First-principles data

| formula | symmetry | system | functional | direction-averaged CLTE at 300 K [10⁻⁶/K] | Grüneisen constant γ at 300 K | molar heat capacity at constant pressure and 300 K [J/(mol K)] | third-law entropy at 298.15 K [J/(mol K)] | lab value |
|---|---|---|---|---|---|---|---|---|
| Zn2SeS | P-4m2 | - | PET-OMAD-S (machine-learned potential) | 7.013 | 0.787 | 93.00 | 131.80 | - |
| B2 AlNi | - | - | DFT-PBEsol | 11.79 | 1.921 | 45.90 | 51.40 | linear thermal expansion coefficient = 15.1 10⁻⁶/K (B2 (CsCl type)), heat capacity = 45.9 J/(mol K) (300 K), standard entropy = 54.1 J/(mol K) (cubic, 298 K) |
| zinc-blende AlP | - | - | DFT-PBE | 3.610 | 0.542 | 41.52 | 42.24 | linear thermal expansion coefficient = 4.5 10⁻⁶/K (zinc blende), heat capacity = 42 J/(mol K) (zincblende, 298.15 K), standard entropy = 47.3 J/(mol K) (zincblende, 298.15 K) |
| ordered Al0.25In0.75Sb | P-43m | - | DFT-PBEsol | 4.875 | 0.558 | 47.82 | 83.16 | - |
| As4CdLi4Zn3 | P-43m | - | PET-OMAD-S (machine-learned potential) | 16.07 | 1.266 | 279.5 | 376.7 | - |
| FK | Fm-3m | - | PET-OMAD-S (machine-learned potential) | 38.35 | 1.721 | 50.22 | 68.36 | linear thermal expansion coefficient = 31.4 10⁻⁶/K (cubic), Grüneisen parameter = 1.45 (298.15 K, thermodynamic), heat capacity = 48.6 J/(mol K), standard entropy = 66.57 J/(mol K) (298 K) |
| zinc-blende BP | F-43m | at 5 GPa | DFT-PBE | 2.615 | 0.675 | 28.92 | 19.434 | BP (F-43m) at ambient pressure: heat capacity = 29.6 J/(mol K) (300 K), standard entropy = 27 J/(mol K); BP (zincblende, F-43m) at ambient pressure: linear thermal expansion coefficient = 3.65 10⁻⁶/K |
| SrMg2Sb2 | C2/m | - | PET-OMAD-S (machine-learned potential) | 16.60 | 1.427 | 121.55 | 190.60 | - |
| rock-salt CTi | - | - | DFT-PBEsol | 5.463 | 1.546 | 34.18 | 24.08 | linear thermal expansion coefficient = 7.4 10⁻⁶/K (B1 (NaCl), MC_x), heat capacity = 33.8 J/(mol K) (NaCl type), standard entropy = 24.2 J/(mol K) (298.15 K) |
| cubic BN | - | - | DFT (LDA) | 1.523 | 0.813 | 15.736 | 6.360 | linear thermal expansion coefficient = 3.5 10⁻⁶/K (cubic (zincblende), 273 to 673 K, approximate), heat capacity = 15.6 J/(mol K) (cubic); BN (phase not stated): standard entropy = 14.81 J/(mol K) (298.15 K) |
| rock-salt PbS | - | - | DFT (LDA) | 17.75 | 2.154 | 49.90 | 87.78 | linear thermal expansion coefficient = 20.4 10⁻⁶/K (cubic, single crystal, temperature range uncertain), Grüneisen parameter = 2 (NaCl type), heat capacity = 49.48 J/(mol K) (galena, 298 K), standard entropy = 91.2 J/(mol K) (298.15 K, evaluated compilation) |
| rock-salt ClCs | - | - | DFT-PBEsol | 36.37 | 1.627 | 51.82 | 104.66 | ClCs (ClCs structure, Pm-3m): linear thermal expansion coefficient = 46.6 10⁻⁶/K (300 K, X-ray); ClCs (ClCs type, Pm-3m): Grüneisen parameter = 2.027 (293 K); ClCs (Pm-3m): heat capacity = 12.53 cal/(mol K) (298 K); ClCs (cubic, Pm-3m): standard entropy = 101.2 J/(mol K) (298 K) |
| rock-salt SbSc | - | - | PET-OMAD-S (machine-learned potential) | 13.42 | 1.697 | 48.44 | 71.38 | - |
| CdGeO3 ilmenite | - | - | DFT-PBEsol | 7.713 | 1.346 | 96.90 | 99.65 | - |
| B2 OsSi | - | - | PET-OMAD-S (machine-learned potential) | 8.123 | 2.386 | 45.26 | 53.66 | - |
| B2 AlRu | - | - | DFT-PBEsol | 7.913 | 1.838 | 45.88 | 50.56 | - |
| ordered Si0.125Ge0.875 | P-43m | - | PET-OMAD-S (machine-learned potential) | 5.409 | 0.645 | 22.87 | 31.04 | - |
| Nb | Im-3m | - | DFT-PBEsol | 6.887 | 1.612 | 25.07 | 36.41 | linear thermal expansion coefficient = 7.07 10⁻⁶/K (bcc), Grüneisen parameter = 1.59 (bcc), heat capacity = 25.1 J/(mol K) (293 K, listed as c_v), standard entropy = 36.4 J/(mol K) (bcc, 298.15 K) |
| cubic diamond (C) | - | at 3 GPa | DFT-PBE | 1.052 | 0.758 | 6.306 | 2.391 | C (diamond, Fd-3m) at ambient pressure: linear thermal expansion coefficient = 1 10⁻⁶/K (298 K), Grüneisen parameter = 1.1 (298 K, from expansion), heat capacity = 6.113 J/(mol K) (298 K), standard entropy = 0.5829 cal/(mol K) (298 K) |
| Ni4Sn4Ti3Zr | P-43m | - | PET-OMAD-S (machine-learned potential) | 9.299 | 1.596 | 281.9 | 359.3 | - |
| ordered ZnSe0.75S0.25 | P-43m | - | DFT-PBEsol | 7.029 | 0.802 | 47.00 | 68.94 | - |
| BrNSr2 | R-3m | - | DFT-PBEsol | 16.49 | 1.536 | 95.64 | 142.24 | - |
| B2 AlCo | Pm-3m | - | DFT (LDA) | 8.822 | 1.683 | 43.62 | 41.44 | standard entropy = 54.4 J/(mol K) (cubic, 298 K) |
| HgY | Pm-3m | - | DFT-PBEsol | 13.46 | 1.770 | 51.50 | 100.60 | - |
| rock-salt ClNa | - | - | DFT-PBEsol | 38.16 | 1.653 | 50.54 | 71.92 | linear thermal expansion coefficient = 40.4 10⁻⁶/K (ClNa structure, 300 K, X-ray diffraction), Grüneisen parameter = 1.63 (298 K, thermal expansion), heat capacity = 50.5 J/(mol K) (halite, 300 K), standard entropy = 17.2 cal/(mol K) (298 K, heat capacity integration) |
| B2 HgLi | - | - | DFT-PBEsol | 36.27 | 1.932 | 49.20 | 79.46 | - |
| W | Im-3m | - | PET-OMAD-S (machine-learned potential) | 5.220 | 1.835 | 24.00 | 33.76 | linear thermal expansion coefficient = 4.5 10⁻⁶/K (α, bcc), Grüneisen parameter = 1.54 (293 K), heat capacity = 25.4 J/(mol K) (solid), standard entropy = 33.5 J/(mol K) (bcc, 298 K) |
| As4LaY3 | Pm-3m | - | DFT-PBEsol | 10.01 | 1.487 | 193.52 | 281.52 | - |
| rock-salt SrS | Fm-3m | - | DFT-PBEsol | 13.37 | 1.449 | 48.10 | 67.94 | linear thermal expansion coefficient = 14 10⁻⁶/K (rock salt, 298 K), heat capacity = 48.7 J/(mol K) (298 K), standard entropy = 16.3 cal/(mol K) (298.15 K, low-temperature calorimetry) |
| BGaP2 | P-4m2 | - | PET-OMAD-S (machine-learned potential) | 4.623 | 0.769 | 77.04 | 74.84 | - |
| face-centered cubic Pt | - | - | DFT-PBEsol | 8.155 | 2.554 | 25.75 | 40.47 | linear thermal expansion coefficient = 9 10⁻⁶/K (face-centered cubic), Grüneisen parameter = 2.54 (fcc, 298 K, from expansion, compressibility and heat capacity), heat capacity = 26.1 J/(mol K), standard entropy = 41.84 J/(mol K) (298 K) |
| NaCl-type CaS | - | - | DFT-PBE | 14.29 | 1.495 | 47.14 | 57.46 | linear thermal expansion coefficient = 17 10⁻⁶/K (rock salt, 298 K), heat capacity = 11.34 cal/(mol K) (298 K), standard entropy = 56.5 J/(mol K) (B1, 298 K) |